DFT results

compound; symmetry; case; measured; method; remark; result
BeAlSiO4(OH); P21/c; -; bulk modulus 159 GPa (euclase, single crystal, isothermal, pressure derivative assumed 4, static compression); PET-OMAD, Reuss's bound at 300 K, on a structure that the potential relaxed and DFT didn't; -; bulk elastic modulus 137 GPa
orthorhombic Ga4CoSr; Pmma, no. 51; -; -; r2SCAN; -; "electric field gradient (EFG) V_zz at strontium nuclei -3.40 ×10²¹ V/m²; Sr-site field-gradient asymmetry parameter 0.80; absolute value of the nuclear quadrupole coupling constant of strontium 25.1 MHz; frequency of the uppermost Sr NQR line 3.96 MHz; electric field gradient (EFG) V_zz at cobalt nuclei -0.75 ×10²¹ V/m²; Co-site field-gradient asymmetry parameter 0.38"
trigonal CuLi2Rb3F9; P-3m1, no. 164; -; -; HSE06; -; calculated bandgap energy 0.00 eV
alpha-quartz germania; P3121, no. 152; hydrogen–nitrogen defect pair (H_i–N_O); -; HSE06; the host may rearrange around H_i(-1); binding energy E_b (positive = bound) for E_F at the CBM 1.46 eV
triclinic C14H10F4N2O4; P-1, no. 2; -; -; r2SCAN+rVV10; -; "distance to the convex hull 303 meV per atom; cohesive energy 5.08 eV per atom; density 1.80 g/cm³"
wurtz-stannite FeCu2SiS4; -; spins parallel; "FeCu2SiS4 (Pmn21): a = 7.412, b = 6.397, c = 6.135 Å (2 K, neutron powder diffraction, on the paper's own axes); FeCu2SiS4 (orthorhombic, Pmn21): density 3.85 g/cm³ (calculated from X-ray cell)"; PBEsol; -; "unit-cell edge length a 7.281 Å; b-axis lattice constant 6.287 Å; unit cell dimension c 6.046 Å; density 4.071 g/cm³; avg. NN distance r_NN 2.192 Å"
Ca4Ti3SnSi4O20; P-1; -; -; r2SCAN; -; bulk elastic modulus 132 GPa
ordered Hf0.5Zr0.5O2; Pc, no. 7; carbon–aluminum defect pair (CO–AlHf), an ordered alloy; -; HSE06; -; "net magnetic moment of the defect with charge +3 0 Bohr magnetons; net magnetic moment of the defect with charge 0 1 Bohr magnetons; net magnetic moment of the defect with charge -3 0 Bohr magnetons"
monoclinic Al5As3S3; Cm, no. 8; -; -; r2SCAN; -; calculated minimum vertical gap between the valence and conduction bands 2.04 eV
a-Si0.677C0.323:H (35 at.% H, 1.864 g/cm3); -; -; -; r2SCAN+rVV10; "a learned potential made the glass; the alloy has partly unmixed"; "harmonic c_V at 100 K 0.296 kJ/(kg K); harmonic c_V at 150 K 0.479 kJ/(kg K); harmonic c_V at 200 K 0.641 kJ/(kg K); harmonic c_V at 250 K 0.779 kJ/(kg K); harmonic c_V at 300 K 0.892 kJ/(kg K); harmonic c_V at 400 K 1.06 kJ/(kg K)"
cubic diamond (carbon); -; silicon–germanium defect pair (SiC–GeC); -; HSE06; shallow levels aren't counted; "most positive stable net charge 1 e; minimum stable defect charge q 0 e"
monoclinic Np3RbO9; Pm, no. 6; -; -; r2SCAN; -; "electron density-of-states effective mass 2.4 m_0; effective DOS N_c (T = 300 K) 9.4e+19 per cm³; CB1–CB2 separation within the CBM spin channel 0.03 eV; ΔE from CBM to opposite-spin CBM 0.11 eV; effective mass of a hole (m*_h) 4.0 m_0; density of states effective mass of holes 3.7 m_0"
orthorhombic K2UO4 (potassium uranate); Cmmm, no. 65; -; -; PBEsol; -; "unit-cell edge length a 7.867 Å; b-axis lattice constant 10.62 Å; unit cell dimension c 3.515 Å"
monoclinic HgCu2GeTe2Se2; C2, no. 5; lithium substitutional on mercury (LiHg), in the growth that favours it most; -; r2SCAN+rVV10 with HSE06 band edges; -; "E_form at the VBM (q = 0) 0.42 eV; E_form at the VBM (q = -1) 0.48 eV"
I41/amd BaCu2O2(001)/P-4m2 InGaAs2(001) [zincblende (100)] heterojunction; -; -; -; r2SCAN+rVV10 with HSE06 band edges; -; "barrier height for holes going from BaCu2O2 to InGaAs2 -1.44 eV; barrier height for electrons going from InGaAs2 to BaCu2O2 0.590 eV"
monoclinic PaTl2Sb2S6; C2/m, no. 12; -; -; r2SCAN+rVV10; -; "absolute local spin moment on Pa including SOC 0.81 Bohr magnetons; spin contribution to the total magnetic moment with SOC 0.92 μB per formula unit"